Reported measurements

Q: What unit cell volume has been measured for Ba2SnO4 (I4/mmm, Z = 2, powder)?
A: 227.8 Å³.

Task: give the experimental result for Ag3AuSe2 (cubic, petzite type, I4132, Z = 8, X-ray powder diffraction).
Answer: unit cell volume 992.2 Å³

Q: What unit cell volume has been measured for K6Na3AlSb4 (P63/mmc, 28 atoms per cell, diffraction)?
A: 942.6 Å³.

Q: What unit cell volume has been measured for TlS (TlSe type, I4/mcm, Z = 8, normal conditions)?
A: 409.9 Å³.